First-principles data

- Ta<sub>3</sub>Ge<sub>2</sub> [P4/mbm]: PET-MAD-S 1.6 (machine-learned potential) elastic modulus C<sub>44</sub> 98.68 GPa, Hill-averaged Poisson ratio 0.314, isotropic aggregate V<sub>P</sub> 4.445 km/s, transverse wave speed c<sub>T</sub> in a polycrystalline solid 2.313 km/s, Debye temperature Θ<sub>D</sub> from the average sound velocity 303.3 K
- Sc<sub>2</sub>PdZn [Fm-3m]: r²SCAN elastic modulus C<sub>44</sub> 51.38 GPa, Hill-averaged Poisson ratio 0.318, isotropic aggregate V<sub>P</sub> 5.124 km/s, transverse wave speed c<sub>T</sub> in a polycrystalline solid 2.645 km/s, Debye temperature Θ<sub>D</sub> from the average sound velocity 335.0 K
- magnesium titanate [R-3c]: SevenNet-l3i5 (machine-learned potential) elastic modulus C<sub>44</sub> 89.35 GPa, highest Gamma-point phonon wavenumber of the calculated cell 770.5 cm^-1, Hill-averaged Poisson ratio 0.298, isotropic aggregate V<sub>P</sub> 8.938 km/s, transverse wave speed c<sub>T</sub> in a polycrystalline solid 4.798 km/s, Debye temperature Θ<sub>D</sub> from the average sound velocity 728.5 K; vs expt.: MgTiO3 (R-3): Debye temperature 687 K (from elastic constants, from the density and sound velocities measured by Liebermann); MgTiO3 (ilmenite structure, R-3): longitudinal speed of sound 8.38 km/s (polycrystal), transverse speed of sound 4.49 km/s (polycrystal)
- HgGaSbSe [R3m]: SevenNet-l3i5 (machine-learned potential) elastic modulus C<sub>44</sub> 14.04 GPa, Hill-averaged Poisson ratio 0.303, isotropic aggregate V<sub>P</sub> 2.898 km/s, transverse wave speed c<sub>T</sub> in a polycrystalline solid 1.540 km/s, Debye temperature Θ<sub>D</sub> from the average sound velocity 164.4 K
- LiNbOsPb [F-43m]: GGA-PBEsol elastic modulus C<sub>44</sub> 73.97 GPa, Hill-averaged Poisson ratio 0.344, isotropic aggregate V<sub>P</sub> 4.386 km/s, transverse wave speed c<sub>T</sub> in a polycrystalline solid 2.140 km/s, Debye temperature Θ<sub>D</sub> from the average sound velocity 282.8 K
- BeMgSn<sub>2</sub>Sb<sub>4</sub> [I-42m]: PET-OMat-S+D3(BJ) (machine-learned potential) elastic modulus C<sub>44</sub> 30.04 GPa, Hill-averaged Poisson ratio 0.295, isotropic aggregate V<sub>P</sub> 3.777 km/s, transverse wave speed c<sub>T</sub> in a polycrystalline solid 2.037 km/s, Debye temperature Θ<sub>D</sub> from the average sound velocity 216.3 K
- AlB2-type vanadium diboride [P6/mmm]: PET-OMat-S (machine-learned potential) elastic modulus C<sub>44</sub> 210.9 GPa, Hill-averaged Poisson ratio 0.170, isotropic aggregate V<sub>P</sub> 10.70 km/s, transverse wave speed c<sub>T</sub> in a polycrystalline solid 6.748 km/s, Debye temperature Θ<sub>D</sub> from the average sound velocity 1112 K; vs expt.: Debye temperature 850 K (calorimetric, low-temperature specific heat)
- V<sub>2</sub>CrRh<sub>9</sub> [P4/mmm]: MACE-MPA-0 (machine-learned potential) elastic modulus C<sub>44</sub> 181.2 GPa, Hill-averaged Poisson ratio 0.256, isotropic aggregate V<sub>P</sub> 6.543 km/s, transverse wave speed c<sub>T</sub> in a polycrystalline solid 3.746 km/s, Debye temperature Θ<sub>D</sub> from the average sound velocity 515.0 K